First-principles data

- CaMg3SiN4 (110) [I41/a], N-terminated, with Ca, Ca and N beneath, from the bulk band edges: HSE06 VBM depth below vacuum 4.48 eV
- barium indium germanide (BaIn3Ge) [I4mm]: r²SCAN EFG tensor eigenvalue V_zz for Ba 2.22 ×10²¹ V/m², η of the EFG at Ba 0.00, unsigned quadrupole coupling constant (QCC) of Ba 12.7 MHz, highest-frequency Ba NQR line 6.35 MHz, EFG tensor eigenvalue V_zz for Ge -1.69 ×10²¹ V/m², η of the EFG at Ge 0.00
- sodium strontium neptunium fluoride (Na2SrNpF8) [I-4m2]: r²SCAN energy offset ΔE to the next same-spin valence band 0.00 eV, absolute VBM↑–VBM↓ separation 2.62 eV
- YRuSn2 [Cmcm]: r²SCAN C44 55.7 GPa, C55 85.7 GPa, C66 44.4 GPa
- rubidium calcium nickel fluoride (Rb3CaNi2F9) [P-3m1]: r2SCAN+U shifted to the HSE06 gap refractive index in the long-wavelength limit 1.51, high-frequency relative permittivity 2.28, RI at 589 nm 1.52, long-wavelength refractive-index anisotropy 0.000, birefringence (λ = 589 nm) 0.000, V_d 84
- lanthanum zinc silicide (LaZnSi) [P-6m2]: r²SCAN Zn–Si nearest-neighbor distance 2.43 Å, La–Zn nearest-neighbor distance 3.29 Å
- NaCd4BiAs4 [P2/m], (001) surface: r2SCAN+rVV10 specific surface energy 0.56 J m⁻²
- indium sulfide (In2S3) [Pbcn]: HSE06 atomic volume 21.4 A^3/atom [observed: In2S3 (R-3c): volume = 21.83 Å³/atom (diffraction)]